Calculations on tetragonal RuBa2N2 [I4/mmm, No. 139] with DFT-r2SCAN yield an inverse volume compressibility of 60.9 GPa. With r2SCAN+rVV10 with HSE06 band edges, we obtain for rhombohedral ZnTiO3 (0001)/rhombohedral Bi2GeTe4 (0001) a barrier height for holes going from ZnTiO3 to Bi2GeTe4 of -1.44 eV. With r2SCAN+rVV10, we obtain for monoclinic InSiS3 [C2/m, No. 12] (at 600 kelvin) a median phonon mean free path for heat conduction of 3.2 nm, a median vg of heat-carrying phonons of 2.4 km/s and a median relaxation time τ of the heat carriers of 1.5 ps. With the study of a defect (r2SCAN+rVV10, along one configuration coordinate), we obtain for Fe_Si in monoclinic SiSe2 [P2_1/c, No. 14] a defect emission linewidth (FWHM) at T = 300 K of 0.31 eV and a total Huang-Rhys (HR) factor of the defect centre of 10.5. Calculations on Ba2ZrO4 [Pbam] with DFT-r2SCAN yield an average volume per atom of 17.0 Å3/atom. As measured, Ba2ZrO4 (I4/mmm) has a volume of 17.16 Å³/atom (diffraction). With DFT-PBEsol, we obtain for Mo3Au2 [I4/mmm] (on the lattice of Ta3Au2) a lowest optical-branch frequency at the BZ center (negative for an imaginary mode) of 83.07 1/cm. Calculations on the (110) surface of LaYRuPd [F-43m] (7.4 Å film) with DFT-HSE06 yield a calculated E_gap of 0.00 eV. With DFT-r2SCAN, we obtain for the Vac_Al–H_i center in theta-Al2O3 (remark: v_Al–H_i(-4) may not be converged; v_Al(-3) may not be converged) a pair binding energy for (Vac_Al-H_i)^{4-} from Vac_Al^{3-} + H_i^{-} (energy released on pairing) of -0.78 eV. Calculations on orthorhombic TeSe3O8 [Ama2, No. 40] with rVV10 yield a lowest optical-branch frequency at the BZ center (negative for an imaginary mode) of -29.72 1/cm. Calculations on the hexagonal Ag2Ti(10-11) surface [P6/mmm, No. 191] (slab thickness = 11.1 Å) with DFT-r2SCAN yield a surface energy γ of 1.34 J/m2. With r2SCAN+rVV10, we obtain for cubic GaN (110) covered by cubic AlAs (110) an ideal work of separation of 1.75 J/m2, a minimum interfacial distance of 1.85 angstrom and an interface dipole of 0.180 eV. With DFT-r2SCAN, we obtain for orthorhombic FeWB3 [Cmcm, No. 63] a formation enthalpy of -0.19 eV per atom. With DFT-r2SCAN, we obtain for tetragonal Ir3MnLa2P4 [P-4m2, No. 115] an elastic shear modulus of 73.0 GPa, a Young's modulus E of 189 GPa, a ν of 0.29, a ρ_calc of 9.93 g/cm3, an inverse volume compressibility of 153 GPa and a universal anisotropy of 0.12. With r2SCAN with HSE06 band edges, we obtain for Va_O in gurimite (V2Ba3O8) (Wyckoff site 6c, atomic coordinates 0, 0, 0.33) (remark: further charges may be stable) a (+/2+) defect level above the top of the valence band of 3.31 eV, a (+/2+) defect level below the bottom of the conduction band of 2.08 eV, a (0/+) defect level above the top of the valence band of 3.75 eV and a (0/+) defect level below the bottom of the conduction band of 1.64 eV. Calculations on amorphous Si65La35 oxynitride with 65% N with r2SCAN+rVV10 (remark: a learned potential made the glass) yield an average BEC of La of 4.06 e, an average BEC of N of -2.64 e, an average BEC of O of -2.27 e and an average BEC of Si of 3.13 e. With SevenNet-l3i5 (machine-learned potential), we obtain for SnGe4Pb [Imm2] (at 3 GPa) a lowest optical-branch frequency at the BZ center (negative for an imaginary mode) of 30.71 1/cm. Calculations on tetragonal Ge3SnSe2Te2 [P4mm, No. 99] (ε_[110] = -1.6%, uniaxial) with PET-OMat-S (machine-learned potential) yield an average volume per atom of 26.7 Å3/atom. Calculations on tetragonal Zn2AgBO4 [I-42m, No. 121] with r2SCAN + SOC (remark: The undoped crystal's own electrons and holes change the coefficient by 10 μV/K or more up to 10¹⁹ per cm³ at 900 K, and the second set's often at heavier doping and lower temperature too. Those values hang on the gap, and on giving electrons and holes the same relaxation time. r2SCAN usually makes a gap too narrow. HSE06 gives these bands a gap of 2.09 eV) yield a 600 K intrinsic carrier concentration of 1.3e+16 cm^-3 and a 900 K intrinsic carrier concentration of 4.7e+17 cm^-3. With r2SCAN+rVV10, we obtain for MgTcBr6 [P-31m] a splitting between the top valence band and the next same-spin band of 0.03 eV. Calculations on tetragonal AlGa3Pd12 [P4/mmm, No. 123] with DFT-r2SCAN yield an interband ε2 at 0.5 eV of 42, an interband ε2 at 0.75 eV of 28, an interband ε2 at 1 eV of 23, an interband ε2 at 1.25 eV of 26, an interband ε2 at 1.5 eV of 24 and an interband ε2 at 2 eV of 32. With DFT-r2SCAN, we obtain for the (11-22) surface of Sc5Bi3S [P63/mcm] (ending in Bi over 2 Sc) an outward shift δz of outer Bi atoms with respect to mid-slab of 0.01 angstrom. Calculations on monoclinic NaTlSe2O8 [C2/m, No. 12] with DFT-r2SCAN yield an energy above hull (E_hull) of 0.0 meV atom⁻¹, an E_coh of 3.51 eV per atom, a ρ_calc of 4.83 g/cm3 and a formation energy with SOC of -0.922 eV per atom. With r2SCAN+rVV10, we obtain for monoclinic BeK2Cl4 [P2_1/m, No. 11] an average Bader charge of K of 0.87 e, an average Bader charge of Be of 1.72 e and an average Bader charge of Cl of -0.86 e. With PET-OMAD-S (machine-learned potential), we obtain for orthorhombic Cu2InRh [Pmm2, No. 25] (cell parameters taken from RhAgCu2) a bulk modulus B0 of 202 GPa.